Calculations on LiGaSi (F-43m) (at 600 K) with r²SCAN yield an ω at 50% κ<sub>ph</sub> accumulation of 71 1/cm and an ω at 90% κ<sub>ph</sub> accumulation of 140 1/cm. With r²SCAN, we obtain for AuCr<sub>3</sub>Pd<sub>12</sub> (P4/mmm) a Cr 3d projected DOS at the Fermi level (states/eV per Cr atom) of 1.73, a Pd 4d projected DOS at the Fermi level (states/eV per Pd atom) of 1.24 and an Au 5d projected DOS at the Fermi level (states/eV per Au atom) of 0.33. Calculations on CrLaN<sub>4</sub>Y (P2<sub>1</sub>/m) with r2SCAN + spin-orbit coupling yield a conductivity-to-relaxation-time ratio (undoped, most conductive direction, 900 K) of 0.00073 ×10¹⁸ per Ω m s, a σ/τ (no doping, second principal direction, T = 900 K) of 0.00026 ×10¹⁸ per Ω m s and an undoped conductivity-to-relaxation-time ratio in the third most conductive principal direction at 900 K of 0.00015 ×10¹⁸ per Ω m s. Calculations on MgAgAs-type LuNiSb (at 8 GPa) with GGA-PBEsol yield a lowest zone-centre optic mode frequency (negative when imaginary) of 179.7 1/cm, a mean κ<sub>lat</sub> (T = 300 K) of 18.72 W/(m K) and an orientation-averaged phonon thermal conductivity at 300 K for isotopically pure material of 19.00 W/(m K). Experiment gives LuNiSb (F-43m) at ambient pressure a thermal conductivity of 5.9 W/(m K) (polycrystal, 300 K, less the electrons' part, laser flash). With r2SCAN+U, we obtain for Au<sub>2</sub>InNiO<sub>6</sub> (C2/c) a minimum nickel–oxygen bond distance d<sub>min</sub> of 1.88 Å, a minimum gold–oxygen bond distance d<sub>min</sub> of 1.97 Å and a minimum indium–oxygen bond distance d<sub>min</sub> of 2.16 Å. With r²SCAN, we obtain for Al<sub>2</sub>MgRh<sub>2</sub> (P4/mbm) an Im ε<sub>inter</sub> at ħω = 3 eV of 8.2 and an Im ε<sub>inter</sub> at ħω = 5 eV of 7.8. With r2SCAN+rVV10, we obtain for AlP<sub>3</sub>Sr<sub>3</sub> (Cmce) a calculated E<sub>g</sub>^dir of 1.40 eV. With HSE06, we obtain for N<sub>3</sub>Sc<sub>2</sub>Zr (Immm) (-1.5% uniaxial strain along [010], other dimensions held) a lowest zone-centre optic mode frequency (negative when imaginary) of 222.4 1/cm. With rev-vdW-DF2, we obtain for CaLiP (P6<sub>3</sub>/mmc) a direction-averaged hole mass m<sub>h</sub> (harmonic mean) of 0.264 mₑ, a shear modulus (VRH average) of 44.43 GPa, a polycrystalline Young's modulus (Hill) of 104.1 GPa, a C<sub>11</sub> of 126.1 GPa and a C<sub>12</sub> of 26.73 GPa. With r2SCAN+U, we obtain for CrF<sub>6</sub>Mg (R-3) a cell volume per atom of 12.0 Å3/atom. Experimentally, CrF6Mg (R-3) has a volume of 12.29 Å³/atom (diffraction). With r2SCAN+rVV10, we obtain for AgBaLaSeTe<sub>2</sub> (Cmcm) a Pugh's ductility index (B/G) of 1.75, a longitudinal wave velocity of 3.46 km/s, a shear-wave speed c<sub>s</sub> of 1.97 km/s, a Debye sound velocity v<sub>D</sub> of 2.19 km/s, a T<sub>Debye</sub> of 206 K and a theoretical minimum κ<sub>L</sub> of 0.41 W/(m K). With r2SCAN+U+rVV10, we obtain for Ca<sub>5</sub>Cl<sub>12</sub>Mn (C2/m) an electron effective mass along b of 2.6 mₑ, an electron effective mass m<sub>e</sub>* along the a direction of 2.6 mₑ and an effective electron mass along c* of 50 mₑ. With r²SCAN, we obtain for Mn<sub>8</sub>Nb<sub>3</sub>V (P1) an E<sub>f</sub> of 0.00 eV atom⁻¹. With r²SCAN, we obtain for Ca<sub>2</sub>In<sub>2</sub>O<sub>5</sub> (Ima2) (remark: signs depend on the cell's orientation) a linear EO (Pockels) coefficient r<sub>33</sub> of -2.51 pm/V, a linear EO (Pockels) coefficient r<sub>51</sub> of 1.49 pm/V, a linear EO (Pockels) coefficient r<sub>13</sub> of 1.00 pm/V, a linear EO (Pockels) coefficient r<sub>42</sub> of 0.49 pm/V and a linear EO (Pockels) coefficient r<sub>23</sub> of 0.23 pm/V. Calculations on In5As3Se3 (Pmm2) with r2SCAN+rVV10 yield a mean force-constant self-term for In of 136 N/m, a mean force-constant self-term for As of 159 N/m and a mean force-constant self-term for Se of 105 N/m. Calculations on C15 Cu<sub>2</sub>Mg with r²SCAN yield an energy below which phonons contribute half of the electrical resistivity at 77 K of 14 meV. With DD-r2SCANH, we obtain for Fe<sub>2</sub>Li<sub>2</sub>NbSn<sub>2</sub>Ta (P-4m2) (1 + 1 superlattice) a calculated band gap of 1.05 eV. Calculations on Co<sub>4</sub>NbPt (F-43m) with r²SCAN yield a minimum Co–Co interatomic distance of 2.36 Å, a minimum cobalt–platinum bond distance d<sub>min</sub> of 2.78 Å and a minimum niobium–cobalt bond distance d<sub>min</sub> of 2.78 Å. Calculations on GeLi<sub>2</sub>PbS<sub>4</sub> (I-42m) with MS0 yield a calculated band gap of 2.57 eV. In the lab, it shows a band gap of 2.41 eV (tetragonal). With r2SCAN with HSE06 band edges, we obtain for Mg vacancy in Cu2MgSiSe3S (Cm) a trap level E<sub>t</sub> − E<sub>v</sub> (0/1−) of 0.00 eV, a trap depth E<sub>c</sub> − E<sub>t</sub> (0/1−) of 2.22 eV, a trap level E<sub>t</sub> − E<sub>v</sub> (1−/2−) of 0.42 eV and a trap depth E<sub>c</sub> − E<sub>t</sub> (1−/2−) of 1.80 eV. Calculations on MgNa<sub>2</sub>O<sub>4</sub>Rh (P2/m) with r²SCAN yield an Im ε<sub>inter</sub> at ħω = 0.5 eV of 4.9, an Im ε<sub>inter</sub> at ħω = 0.75 eV of 0.97, an Im ε<sub>inter</sub> at ħω = 1 eV of 0.29, an Im ε<sub>inter</sub> at ħω = 1.25 eV of 0.27, an Im ε<sub>inter</sub> at ħω = 1.5 eV of 1.8 and an Im ε<sub>inter</sub> at ħω = 2 eV of 2.0. Calculations on SrGe4O9 (P321) with r²SCAN yield a strontium electric field gradient (V<sub>zz</sub>) of 8.18 ×10²¹ V/m², a η<sub>Q</sub>(Sr) of 0.69, an absolute value of the nuclear quadrupole coupling constant of strontium of 60.3 MHz and a Sr NQR frequency ν<sub>NQR</sub> (highest line) of 9.66 MHz. With HLE16, we obtain for HfZrPdS6 (P1) (remark: doubtful) an effective mass of electrons of 0.83 mₑ. Calculations on As replacing In (AsIn) in InNTi<sub>2</sub> MAX phase (25% As) with PBEsol+DMFT yield a largest lasting magnetic moment of any d shell in the paramagnetic regime of 0.146 μB and a largest instantaneous d-electron local moment of 1.567 μB. With r2SCAN+rVV10, we obtain for melt-quenched amorphous silicon-nitrogen (45 at.% Si and 55 at.% N, density 2.805 g/cm³) (remark: a learned potential made the glass) a harmonic phonon specific heat at 100 K of 0.161 J/(g K), a harmonic phonon specific heat at 150 K of 0.320 J/(g K), a harmonic phonon specific heat at 200 K of 0.470 J/(g K), a harmonic phonon specific heat at 250 K of 0.600 J/(g K), a harmonic phonon specific heat at 300 K of 0.709 J/(g K) and a harmonic phonon specific heat at 400 K of 0.867 J/(g K). With r²SCAN, we obtain for a (11-20) slab of CeO<sub>6</sub>Ti<sub>2</sub> (P-31m) (10.1 Å film) an E<sub>vac</sub> − E<sub>VBM</sub> of 7.35 eV. With PET-OMat-S (machine-learned potential), we obtain for Zn3HgS3Se (Amm2) a lowest zone-centre optic mode frequency (negative when imaginary) of 34.63 1/cm. Calculations on Br<sub>2</sub>Hg<sub>3</sub>Se<sub>2</sub> (C2/m) with rev-vdW-DF2 yield a cell volume per atom of 29.4 Å3/atom. In the lab, it shows a volume of 28.79 Å³/atom (diffraction). With r²SCAN, we obtain for Ti2TaRh3 (P4/mmm) an average volume of titanium atoms by Bader partitioning of 9.3 Å³, an average volume of tantalum atoms by Bader partitioning of 14.5 Å³ and an average volume of rhodium atoms by Bader partitioning of 18.9 Å³. Calculations on CuMn<sub>2</sub>NPd (P4/mmm) with r²SCAN yield a resistivity–mean free path product along the worst axis of 34.6 ×10⁻¹⁶ Ω m². With r2SCAN+rVV10 shifted to the HSE06 gap, we obtain for Bi<sub>2</sub>Se<sub>3</sub> (P2<sub>1</sub>/m) a RI at 589 nm (vibration direction 25° from a) of 4.53, a refractive index at 23° from [001] at a wavelength of 589 nm of 5.33 and a real part of the refractive index for E ∥ b at 589 nm of 5.58. Calculations on S<sub>6</sub>SrY<sub>4</sub> (Cmcm) with r²SCAN yield a B<sub>0</sub> of 73 GPa.